Simulation summary

We ran r2SCAN on orthorhombic PdAsS in Pca2_1 and found that its interband contribution to ε2 at 0.5 eV is 47, its interband contribution to ε2 at 0.75 eV is 27, its interband contribution to ε2 at 1 eV is 14, its interband contribution to ε2 at 1.25 eV is 13, its interband contribution to ε2 at 1.5 eV is 17 and its interband contribution to ε2 at 2 eV is 18.
We ran PET-OMAD-S (machine-learned potential) on monoclinic Al5ScIn2N8 in Cm (remark: without LO-TO splitting) and found that its highest optical phonon frequency at Γ is 782 1/cm.
We ran r2SCAN on a cubic Zn5Ni4As4(221) slab in P-43m (spin-unpolarized) and found that its surface energy is 0.67 J m-2.
When p-type conduction in rhombohedral AlPrH6 in R-3m is calculated with HSE06, the 900 K Seebeck coefficient when doped to 1e+18 carriers per cubic centimeter is 766 uV/K, the 900 K Seebeck coefficient when doped to 1e+19 carriers per cubic centimeter is 568 uV/K, the 900 K Seebeck coefficient when doped to 1e+20 carriers per cubic centimeter is 372 uV/K and the 900 K Seebeck coefficient when doped to 1e+21 carriers per cubic centimeter is 192 uV/K.
When rhombohedral GaCuSi2O6 in R32 is calculated with OFR2, the average DOS within approximately ±0.2 eV of the Fermi level is 0.230 states/eV per atom.
We ran r2SCAN on triclinic Fe2Zr13 in P-1 and found that its mean atoms-in-molecules (AIM) basin volume for Zr is 21.5 Å3 and its mean atoms-in-molecules (AIM) basin volume for Fe is 22.1 Å3.
When a Cl antisite on the O site (Cl_{O}) in orthorhombic scandium oxychloride (ScOCl) in Pmmn (growth conditions most conducive to defect formation) is calculated with r2SCAN+rVV10 with HSE06 band edges (remark: further charges may be stable), the formation energy ΔEf with the Fermi level at the center of the bandgap is 0.22 eV.
When orthorhombic GaCa in Cmcm is calculated with r2SCAN, the Ca 3d partial density of states at the Fermi level per eV per Ca atom is 0.33, the Ga 4s partial density of states at the Fermi level per eV per Ga atom is 0.020 and the Ga 4p partial density of states at the Fermi level per eV per Ga atom is 0.50.
When Rb2PtCl6 (Fm-3m) is measured, the refractive index is 1.817 (powder, at 589 nm, grain immersion in white light). We ran r2SCAN and r2SCAN+rVV10 on cubic rubidium hexachloroplatinate (Rb2PtCl6) in Fm-3m and found that its clamped-ion dielectric permittivity ε(∞) is 3.26, its ionic dielectric constant ε_ion is 2.08, its index of refraction is 1.81, its n_max − n_min is 0.000, its electronic zero-frequency reflectivity R(0) is 0.082 and its electronic dipole polarizability is 24.3 Å³ per formula unit.
We ran PET-OMAD-S (machine-learned potential) on cubic Cu4ZrCd in F-43m and found that its lowest optical-branch frequency at the BZ center (negative for an imaginary mode) is 101.5 1/cm.
Experiment gives unstrained In0.75Ga0.25As (alloy, F-43m) a band gap of 0.57 eV (13 K, photoluminescence). When orthorhombic ordered In0.75Ga0.25As in Amm2 (biaxially strained by +1.5% in the (001) plane) is calculated with HSE06, the calculated smallest direct gap is 0.355 eV, the strain energy per atom is 5.231 meV/atom and the mean in-plane stress σ∥ (positive = tensile) is 1.785 GPa.
When cubic ordered Sr0.5Ca0.5Sn2 in F-43m is calculated with r2SCAN, the modulus of rigidity (G) is 24.1 GPa, the E is 60.8 GPa, the Poisson coefficient is 0.26, the density ρ is 5.65 g/cm^3, the bulk modulus of elasticity is 42.5 GPa and the universal elastic anisotropy index is 0.09.
When tetragonal AlRh2Mo in P4/mmm is calculated with r2SCAN, the a is 2.823 Å and the length of lattice vector c is 6.949 Å.
When CuHg2BS4 in I-4 is calculated with r2SCAN + SOC (remark: The undoped crystal's own electrons and holes change the coefficient by 10 μV/K or more up to 10¹⁹ per cm³ at 600 K and up to 10²⁰ at 900 K, and the second set's often at heavier doping and lower temperature too. Those values, of which some even have their sign reversed, hang on the gap, and on giving electrons and holes the same relaxation time. r2SCAN usually makes a gap too narrow. HSE06 gives these bands a gap of 1.27 eV), the Seebeck coefficient Sa of the undoped material at 300 K is -622 uV/K, the Seebeck coefficient Sa of the undoped material at 600 K is -301 uV/K, the Seebeck coefficient Sa of the undoped material at 900 K is -219 uV/K, the intrinsic c-axis thermopower at 300 K is -438 uV/K, the intrinsic c-axis thermopower at 600 K is -191 uV/K and the intrinsic c-axis thermopower at 900 K is -113 uV/K.
When Cu3NbTe3Se in R3m is calculated with r2SCAN + SOC (remark: The undoped crystal's own electrons and holes change the coefficient by 10 μV/K or more up to 10¹⁸ per cm³ at 900 K, and the second set's often at heavier doping and lower temperature too. Those values hang on the gap, and on giving electrons and holes the same relaxation time. r2SCAN usually makes a gap too narrow. HSE06 gives these bands a gap of 1.40 eV), the thermopower of the undoped material at 600 K assuming DOS-proportional scattering is 785 uV/K and the thermopower of the undoped material at 900 K assuming DOS-proportional scattering is 516 uV/K.
We ran r2SCAN+rVV10 on monoclinic ErK3Cl6 in P2_1/c (remark: 4f levels left out) and found that its ΔE_hull is 3 meV/atom and its density ρ is 2.89 g/cm^3.